First-principles data

BEEF-vdW run on sodium lithium cobalt fluoride NaLi2CoF6 (space group No. 146) finished: maximum site-projected spin moment = 3.105 μB
PBEsol+SOC run on EuMg6In2 intermetallic (space group No. 123) finished: maximum site-projected spin moment = 6.532 μB, maximum absolute site-resolved orbital moment m_orb = 0.342 μB
HSE06+D3(BJ) run on V2WMoS8 (space group Imm2) finished: maximum site-projected spin moment = 1.135 μB
HSE06 run on manganese fluorotitanate(001) surface (space group No. 225), 11.9 Å film finished: maximum site-projected spin moment = 4.482 μB
r2SCAN run on Cs2MnF2Cl4 (space group I4/mmm) finished: maximum site-projected spin moment = 2.675 μB
LDA run on nickel aluminum fluoride NiAlF6 (space group No. 12), on the lattice of PtAlF6 finished: maximum site-projected spin moment = 0.815 μB
mBEEF run on calcium cobalt fluoride CaCoF6 (space group No. 166), on the lattice of BaCoF6 finished: maximum site-projected spin moment = 3.394 μB
r2SCAN+rVV10 run on C12H20CoN2O12 (space group No. 12), at 1.5 GPa finished: maximum site-projected spin moment = 2.670 μB
rVV10 run on C4H16Cl4FeN2 (space group No. 14), at 1.5 GPa finished: maximum site-projected spin moment = 3.346 μB
HSE06+D3(BJ) run on PdNO2F6 (space group No. 65), at 1.5 GPa finished: maximum site-projected spin moment = 0.479 μB
PBEsol run on Fe4Co4PtNi intermetallic (space group No. 38) finished: maximum site-projected spin moment = 2.637 μB
EV93 run on NaMnVF6 (space group P312) finished: maximum site-projected spin moment = 4.589 μB
HSE06 run on strontium chromium selenide SrCr4Se8 (space group No. 166), spins ferromagnetic finished: maximum site-projected spin moment = 3.132 μB
LDA run on HgMnC4N4Se4 (space group No. 1) finished: maximum site-projected spin moment = 4.588 μB
PBEsol run on strontium manganese zirconium nitride SrMnZrN3, slab model of the (110) surface, about 9 Å thick (on the ordered crystal's own axes) finished: maximum site-projected spin moment = 1.483 μB
r2SCAN+rVV10 run on cesium cobalt fluoride CsCoF3 (space group No. 194), (11-20) face, 9.3 Å film finished: maximum site-projected spin moment = 2.674 μB
r2SCAN+D3(BJ)-ATM run on C14H22CuN4 (space group P-1), at 1 GPa finished: maximum site-projected spin moment = 0.614 μB
r2SCANh run on CoTeMoO6 (space group No. 18) (remark: not the ground state) finished: maximum site-projected spin moment = 2.748 μB [lab value: ordered moment = 3.59 μB (for Co, 2 K, powder neutron diffraction)]
HSE06 run on Ti2ZrMoTe8, sheet finished: maximum site-projected spin moment = 2.159 μB
optB88-vdW run on lanthanum yttrium sulfide (space group No. 11), substitutional arsenic impurity at the sulfur site (AsS) (5-fold site), 1 in 24 (remark: doubtful: differences from other cells or methods may come from unequal k-meshes, smearings or other settings) finished: maximum site-projected spin moment = 0.273 μB
LDA run on CrSiO3 (space group No. 51), spins parallel (remark: doubtful: it relaxed to a cell whose proportions differ from the given one's by over 8%) finished: maximum site-projected spin moment = 3.590 μB
PBEsol run on vanadium cobalt silicide VCoSi (space group No. 166), (11-20) face, 5.6 Å film finished: maximum site-projected spin moment = 1.609 μB
optB86b-vdW+U run on C10H24N2NiO6 (space group No. 5), at 1 GPa finished: maximum site-projected spin moment = 1.797 μB
r2SCAN run on lithium rhenium chloride Li2ReCl6 (space group No. 162), on the lattice of Li2ReBr6 finished: maximum site-projected spin moment = 2.102 μB
DD-r2SCANH run on NaMoTl2F6 (space group Fm-3m) finished: maximum site-projected spin moment = 2.019 μB
optB86b-vdW+SOC run on La2FeAlO6 (space group I4/m) (remark: not the ground state) finished: maximum site-projected spin moment = 2.253 μB, maximum absolute site-resolved orbital moment m_orb = 0.187 μB
TASK run on PbMn2Br6 (space group C2/m) finished: maximum site-projected spin moment = 4.628 μB
HSE06 run on cobalt copper fluoride CoCuF4 (space group No. 65), 1 + 1 superlattice finished: maximum site-projected spin moment = 2.790 μB
PBEsol+SOC run on C10H14N4NiO10 (space group P-1) finished: maximum site-projected spin moment = 1.558 μB, maximum absolute site-resolved orbital moment m_orb = 0.126 μB
HSEsol run on copper molybdenum bromide Cu2MoBr6 (space group No. 148), +1.2% biaxial strain in the (0001) plane finished: maximum site-projected spin moment = 1.725 μB
HSE12s run on lutetium scandium iridium oxide Lu4Sc2IrO12 (space group No. 1) finished: maximum site-projected spin moment = 1.562 μB
r2SCAN run on V2MgO2F6 (space group No. 5) finished: maximum site-projected spin moment = 0.850 μB